DFT results

crystal	space group	case	expt.	method	result
VRhIrGa	I-4m2, No. 119	-	-	r²SCAN	⟨q<sub>Bader</sub>⟩(V) 1.29 e; ⟨q<sub>Bader</sub>⟩(Rh) -0.65 e; ⟨q<sub>Bader</sub>⟩(Ir) -1.16 e; ⟨q<sub>Bader</sub>⟩(Ga) 0.52 e
Rb<sub>13</sub>K<sub>4</sub>CuC<sub>18</sub>O<sub>18</sub>N<sub>18</sub>	C2, No. 5	-	-	r²SCAN	mass density 3.05 g/cm^3; ΔE vs. competing phases 20 meV/atom
zinc thiogallate	P-42m, No. 111	-	-	r²SCAN	heat of formation -0.88 eV per atom
Ti3P-type Ta<sub>3</sub>Si	-	(101) surface plane	-	r²SCAN	E<sub>vac</sub> − E<sub>F</sub> 4.30 eV
La<sub>6</sub>CO<sub>2</sub>N<sub>3</sub>	C2/m, No. 12	-	-	r²SCAN	stiffness matrix element C<sub>46</sub> 5.5 GPa
2H-zinc sulfide	-	-	hole mass 1.4 m_e (along c, top)	TASK	directionally averaged hole effective mass (harmonic mean) 0.504 m0
Na<sub>2</sub>Cd<sub>3</sub>(P<sub>2</sub>O<sub>7</sub>)<sub>2</sub>	P-1, No. 2	electrons	-	HSE06 + SOC	thermoelectric power at 600 K and a carrier density of 1e+18 cm⁻³ -486 μV/K; thermoelectric power at 600 K and a carrier density of 1e+19 cm⁻³ -291 μV/K; thermoelectric power at 600 K and a carrier density of 1e+20 cm⁻³ -119 μV/K
Ga<sub>3</sub>BN<sub>3</sub>As	P3m1, No. 156	-	-	r²SCAN+SOC	mean atomic volume 12.9 Å³/atom